First-principles data

TiNi2Ga (No. 225), on the lattice of TiNi2Sn; PBEsol; DOS near E_F (about ±0.2 eV): 0.909 states/eV per atom; Fermi-surface average of v_F: 2.691 10⁵ m/s; polycrystalline shear modulus in the Voigt-Reuss-Hill approximation: 30.76 GPa; isotropic Young's modulus in the Voigt–Reuss–Hill (VRH) scheme: 84.09 GPa; C11: 128.5 GPa; C12: 93.53 GPa
B2AlAs3 (No. 119); PET-OMAD-S (machine-learned potential) (remark: without LO-TO splitting); highest optical phonon frequency at Γ: 657 1/cm
Na4Mg3Te (P321); r2SCAN; lowest plasma energy E_p over electric-field directions: 1.73 eV; α_sol (flat surface): 36 %; localised surface plasmon Q factor (−ε_1/ε_2) for 555 nm light: 1.17; 555 nm reflectivity: 75 %; visible light transmission (VLT) at 10 nm film thickness: 61 %; reflectance contrast between polarisations at 555 nm: 19 points
layered Li2MnO3 (No. 12); r2SCAN+U; density ρ: 3.93 g/cm³; energy relative to competing phases: -82 meV/atom [experiment: density 3.9 g/cm³ (monoclinic)]
ScZrAl4 (No. 216); r2SCAN; ΔH_f: -0.57 eV/atom
Rb2LiCoF6 (No. 225); r2SCAN+U; net magnetization: 0.00 T; energy of the lowest non-ferromagnetic order relative to the ferromagnetic state: -1 meV per magnetic atom
half-Heusler ScNiSb, +1% biaxial strain in the (111) plane; LDA (remark: doubtful: the gap is so narrow that the bands may be inverted); hole conductivity effective mass (directional harmonic mean): 0.359 mₑ
Ca7NiGe (No. 187), wavelength: 633, thickness: 10; PBEsol, from the optical spectrum; free-carrier plasma frequency ω_p: 2.96 eV
zinc-blende CdTe (F-43m), at 2 GPa; r2SCAN; average electron effective mass: 0.10 mₑ [experiment: CdTe (F-43m) at ambient pressure: electron mass 0.11 m_e (298 K)]
Sr2CuTeO6 (No. 87); HSE06; calculated band gap: 3.57 eV
LiCo2H2 (P-3m1), double counting: fixed, kelvin: 600; PBEsol+DMFT at 600 K with a fixed double counting, paramagnetic; DMFT gap in the paramagnetic phase: 0.0 eV; ratio of the DMFT effective mass to the band mass: 1.8; coefficient of the T-linear electronic heat capacity per formula unit in DMFT: 35.3 mJ/(mol K²); largest long-time local moment (z component, paramagnetic DMFT): 0.4 μ_B; max. local √⟨m_z²⟩ (DMFT): 1.47 μ_B
AgAuBr2 (No. 49); r2SCAN; average electron effective mass: 0.44 mₑ
Na2ZnBr4 (Pnma), -1.5% biaxial strain in the (001) plane; r2SCAN; longest Na bond length in the first coordination shell: 2.989 Å; out-of-plane strain ε_⊥ for the (001) orientation: 1.074 %
WMo2Co3P3 (No. 38); r2SCAN; bulk modulus K: 275 GPa
rock-salt ScSb; PET-OMAD-S (machine-learned potential); volume per atom: 24.4 Å3/atom [experiment: volume 25.14 Å³/atom (diffraction)]
Sc2InAlN4 (No. 160); PW91; average electron effective mass: 0.44 mₑ